First-principles data

Np3YRb4Se8 (R-3m, no. 166) by r²SCAN+rVV10 -> cohesive energy (E_coh) 4.61 eV per atom, volumetric mass density 5.83 g/cm³
TiRuNi3Al3 (Amm2), +1.6% uniaxial strain along [100], other dimensions held by SevenNet-l3i5 (machine-learned potential) -> strain energy per atom 2.248 meV/atom, σ_uniaxial (tensile > 0) 3.448 GPa
cubic HoMg(110) on top of hexagonal BaAgSb(0001) by r²SCAN+rVV10 (remark: this method failed a lab check: work of separation) -> work of separation 0.49 J/m²
half-Heusler BiNiSc, (110) surface, no spin by r²SCAN+rVV10 -> E_vac − EF 3.80 eV
CuCa5O6 (C2/m, no. 12) by DFT-HSE06 -> max abs(m) in Cu atomic spheres 0.74 μ_B
ScY3 (Imm2, no. 44) by DFT-r2SCAN -> energy width ΔE of the hyperbolic window 0.00 eV, mean imaginary dielectric constant ε₂ due to interband transitions at wavelengths of 800 to 2500 nm 26
Y2Rh3CuGe4 (P-4m2) by DFT-r2SCAN -> g(EF) 0.55 per eV per atom
PtNbSi (P63mc, no. 186) by HSE12 -> volume 15.3 Å³/atom [experiment: PtNbSi (Pnma): volume = 15.00 Å³/atom (diffraction)]
YBiTeO6 (P-31c), electrons by HSE06+SOC -> maximum PF/τ at room temperature 14 ×10¹⁰ W/(m K² s), maximum PF/τ at 600 K 30 ×10¹⁰ W/(m K² s), maximum PF/τ at 900 K 36 ×10¹⁰ W/(m K² s)
tetragonal SrAu2O4(100) on top of cubic cesium fluoride (110) by r²SCAN+rVV10 -> work of separation 0.96 J/m², shortest nearest-neighbour distance across the interface 2.04 Å, interfacial dipole 2.52 eV
C10H8CoN8O2 (P-1) by DFT-HSE06 -> calculated band gap 2.94 eV
cesium tellurate (Cs2TeO4) (Pnma, no. 62) by DFT-r2SCAN -> elastic stiffness C44 1.8 GPa, elastic stiffness C55 11.1 GPa, elastic stiffness C66 8.3 GPa